Experimental results

| compound | volume of the conventional unit cell [Å³], lab-measured |
|---|---|
| CrCl3 (P3212, Z = 6, diffraction) | 542 |
| LaCo5 (P6/mmm, 6 atoms per cell, 293 K, time-of-flight neutron powder diffraction) | 90 |
| DyAl3 (HoAl3 type, R-3m, hexagonal axes, Z = 15) | 1150 |
| H6C3I3N2 (R3c, hexagonal axes, Z = 12, 295 K, diffraction) | 2770 |
| Ho (hcp, P63/mmc, 2 atoms per cell) | 62 |
| AgI (miersite, sphalerite type, F-43m, 8 atoms per cell, 298 K, X-ray diffraction) | 274 |
| Zn3As2 (Pn-3m, 10 atoms per cell, diffraction) | 196 |
| C7H11N3O2S (P-1, Z = 2, 298 K, diffraction) | 464 |
| VC (Fm-3m, Z = 4, 293 K) | 73 |
| CrH15C6Br3N3 (Pnma, Z = 4, 293 K, diffraction) | 1320 |
| EuPdPb2 (Cmcm, 16 atoms per cell, X-ray diffraction) | 411 |
| C8H2F3NS (P-1, 30 atoms per cell, 93 K, diffraction) | 356 |